IrPtGe4 (I41/amd) was studied in PET-OMAD-S (machine-learned potential) (remark: without LO-TO splitting), where its maximum zone-center phonon frequency (no LO-TO splitting) equals 226 cm⁻¹.
Within SevenNet-0 (machine-learned potential), CsInBr₃ (Imm2) (remark: without LO-TO splitting) is found to have a maximum zone-center phonon frequency (no LO-TO splitting) of 221 cm⁻¹.
Within r2SCAN, zinc oxide (I4/m) (remark: without LO-TO splitting) is found to have a maximum zone-center phonon frequency (no LO-TO splitting) of 655 cm⁻¹. In the lab, ZnO (P63mc) shows a highest zone-centre phonon of 551.7 cm⁻¹ (single crystal, 10 K, inelastic neutron scattering).
Within r2SCAN+U, MnTiTaO6 (P42nm) (remark: has imaginary modes; without LO-TO splitting) is found to have a maximum zone-center phonon frequency (no LO-TO splitting) of 816 cm⁻¹.
V2Ga3 (C2/m) (on the lattice of V2Al3) was studied in r2SCAN (remark: without LO-TO splitting), where its maximum zone-center phonon frequency (no LO-TO splitting) equals 284 cm⁻¹.
Within PBEsol, hexagonal perovskite Ba₅Ta₄O₁₅ ((0001)-plane biaxial strain: +2%) (remark: without LO-TO splitting) is found to have a maximum zone-center phonon frequency (no LO-TO splitting) of 833 cm⁻¹.
Within PET-OMat-S (machine-learned potential), SrCa₂Cd (P4mm) (remark: without LO-TO splitting) is found to have a maximum zone-center phonon frequency (no LO-TO splitting) of 146 cm⁻¹.
Ti3GaC (Cmcm) (-0.8% uniaxial strain along [001]) was studied in MACE-MPA-0 (machine-learned potential) (remark: without LO-TO splitting), where its maximum zone-center phonon frequency (no LO-TO splitting) equals 491 cm⁻¹.
Within r2SCAN+rVV10, CdC5ONH5Cl2 (C2/c) (remark: without LO-TO splitting) is found to have a maximum zone-center phonon frequency (no LO-TO splitting) of 3483 cm⁻¹.
La3MnAlS7 (P63) was studied in r2SCAN (remark: without LO-TO splitting), where its maximum zone-center phonon frequency (no LO-TO splitting) equals 480 cm⁻¹.
Within MACE-MPA-0 (machine-learned potential), Ta2PtPd4 (C2/m) (remark: without LO-TO splitting) is found to have a maximum zone-center phonon frequency (no LO-TO splitting) of 187 cm⁻¹.
Within PBEsol, BeCdPb₂Bi₄ (I4̄) (remark: without LO-TO splitting) is found to have a maximum zone-center phonon frequency (no LO-TO splitting) of 430 cm⁻¹.
Nb₃Mo₃Al₂ (Pmm2) was studied in MACE-MPA-0 (machine-learned potential) (remark: without LO-TO splitting), where its maximum zone-center phonon frequency (no LO-TO splitting) equals 263 cm⁻¹.
Within PBEsol, TlSbF6 (C2/m) (remark: without LO-TO splitting) is found to have a maximum zone-center phonon frequency (no LO-TO splitting) of 611 cm⁻¹.
L12 Ni₃Pd was studied in r2SCAN (remark: without LO-TO splitting), where its maximum zone-center phonon frequency (no LO-TO splitting) equals 271 cm⁻¹.
RbAgHfF6 (P312) was studied in LDA (remark: without LO-TO splitting), where its maximum zone-center phonon frequency (no LO-TO splitting) equals 599 cm⁻¹.
Within r2SCAN, MgTe6O13 (R-3) (remark: without LO-TO splitting) is found to have a maximum zone-center phonon frequency (no LO-TO splitting) of 792 cm⁻¹.
Within r2SCAN+rVV10, tungsten dichloride dioxide (Pmc2₁) (remark: without LO-TO splitting) is found to have a maximum zone-center phonon frequency (no LO-TO splitting) of 1002 cm⁻¹.
Al₃BN₃P (P3m1) was studied in PBEsol+D3(BJ)-ATM (remark: without LO-TO splitting), where its maximum zone-center phonon frequency (no LO-TO splitting) equals 924 cm⁻¹.
ordered In₀.₆Al₀.₄As₀.₂Sb₀.₈ (R3m) (at p = 3 GPa) was studied in PBEsol (remark: without LO-TO splitting), where its maximum zone-center phonon frequency (no LO-TO splitting) equals 365 cm⁻¹.
NbV₅ (P3̄m1) was studied in PET-MAD-S 1.6 (machine-learned potential) (remark: without LO-TO splitting), where its maximum zone-center phonon frequency (no LO-TO splitting) equals 244 cm⁻¹.
LiVI₃ (P6₃/mmc) was studied in B3LYP (remark: not the ground state; without LO-TO splitting), where its maximum zone-center phonon frequency (no LO-TO splitting) equals 218 cm⁻¹.
Within PET-OMat-S (machine-learned potential), SrCoCu4 (P-6m2) (remark: without LO-TO splitting) is found to have a maximum zone-center phonon frequency (no LO-TO splitting) of 249 cm⁻¹.
Within PBEsol, Ti5Te (Cmmm) (at 4 GPa) (remark: without LO-TO splitting) is found to have a maximum zone-center phonon frequency (no LO-TO splitting) of 285 cm⁻¹.